{"formula": "NiSb2O6", "sg": "P42/mnm", "case": "start: HSE06", "xc": "G0W0 from HSE06", "HSE06+G0W0 band gap [eV]": 3.54, "minimum direct quasiparticle gap within a single spin channel (G_0W_0, HSE06 starting point) [eV]": 3.54, "splitting between majority- and minority-spin conduction band edges in HSE06-based G0W0 [eV]": 0.00, "exchange splitting of the valence band maximum from G0W0 on top of HSE06 [eV]": 0.00, "expt.": "NiSb2O6 (tetragonal trirutile, P42/mnm): band gap 3.2 eV (powder, nanostructure, UV-vis absorption)"}
{"formula": "CuMo2F8", "sg": "P2/m", "case": "start: HSE06", "xc": "G0W0 from HSE06", "HSE06+G0W0 band gap [eV]": 4.68, "minimum direct quasiparticle gap within a single spin channel (G_0W_0, HSE06 starting point) [eV]": 4.80, "splitting between majority- and minority-spin conduction band edges in HSE06-based G0W0 [eV]": 1.04, "exchange splitting of the valence band maximum from G0W0 on top of HSE06 [eV]": 2.73}